DFT results

Crystal; Space group; System; Method; Calculated band gap [eV]; expt.
YAlN2; P3m1; +1% biaxial strain in the (0001) plane; GW (G0W0@PBEsol); 2.74; -
RuO2; P42/mnm; +2% biaxial strain in the (001) plane; GGA-PBEsol; 0.00; unstrained RuO2 (P42/mnm): band gap 0 eV (a metal, no gap)
MgYLiAs2; #156; -; HSE06; 1.37; -
LiBaF3; Pm-3m; +3% uniaxial strain along [001]; r²SCAN; 7.25; unstrained LiBaF3 (Pm-3m): optical gap 10.08 eV (single crystal, VUV absorption edge)
Tl2SCl6; Fm-3m; -; r2SCAN+rVV10; 2.09; -
Nb3CoS6; #182; -; r²SCAN; 0.00; band gap 0 eV (metallic, no gap)
NiCs2As2; #51; -; r²SCAN; 0.58; -
3C-SiC; #216; (001) plane strained biaxially by +1%, remaining dimensions unchanged; GW (G0W0@PBE); 2.13; unstrained SiC (3C, F-43m): band gap 2.36 eV (300 K)
AgNCO; R3m; on the lattice of NaNCO; GGA-PBEsol; 1.70; -
ZrSe2S; P21/m; -; HSE06+D3; 1.00; -
Mo2CGe; #194; at the lattice parameters of Ti2CGe; GGA-PBEsol; 0.00; -
RaNaF3; #127; -; r2SCAN+rVV10; 7.04; -
SbSBr; #62; +2% biaxial strain parallel to (010); HSE06@PBE; 2.39; unstrained SbSBr (Pnma): optical gap 2.2 eV (approximate, light absorption)
Nb4C3S; #156; -; r²SCAN; 0.00; -
B1 RbH; -; -; HSE06; 3.92; band gap 4.91 eV (powder, optical transmission)
VNbB; #156; -; AM05; 0.00; -
B1 LiCl; -; +1.2% biaxial strain parallel to (001); GW (G0W0@LDA); 9.09; unstrained LiCl (Fm-3m): band gap 9.4 eV
GaFeAs2; #122; -; HSE06; 1.36; -
WZnLi4N4; #59; -; HSE06; 4.20; -
Na2Sr2PbO5; Cm; -; HSE06; 2.70; -
GaScYN3; #156; -; GW (G0W0@PBEsol); 1.66; -
PtS; P42/mmc; -2.25% uniaxial strain along [001], other dimensions held; HSE06; 1.76; unstrained PtS (tetragonal, B17, P42/mmc): optical gap 0.8 eV (polycrystal)
LaLiOI2; #129; -; HSE06; 4.84; -
ordered Sn0.5Ge0.5S2; #12; -; HSE06; 1.92; -